First-principles data

NbO [Pm-3m] by r2SCAN meta-GGA => spectral bandwidth of optical hyperbolicity 0.00 eV, chroma √(a*² + b*²) 11, CIE L* 81, redness (a*) -8, b* value 7, smallest eigenvalue of the plasma frequency tensor 5.38 eV
Br2 Cd1 Ge1 Se1 [Cmcm] by r2SCAN meta-GGA => E_form -0.66 eV/atom
Bi1 Te3 Tl3 [R3m] by HSE06 hybrid DFT => theoretical minimum direct band gap 0.86 eV
Ge1 I2 Te3 [R-3m] by rev-vdW-DF2 => average volume per atom 35.4 A^3/atom
Ce4AuN4Br3 [P4mm] by r2SCAN meta-GGA => crystal density 7.18 g/cm^3, atomisation energy per atom 5.27 eV/atom
NaCl-type strontium monoxide by r²SCAN+D3(BJ) => average volume per atom 17.1 A^3/atom; vs experiment: volume 14.99 Å³/atom (diffraction)
YRuPO [P4/nmm] by r2SCAN meta-GGA => average volume per atom 15.6 A^3/atom
C2 V1 W1 [P-3m1] by DFT (PBEsol) => room-temperature resistivity 28.5 μΩ·cm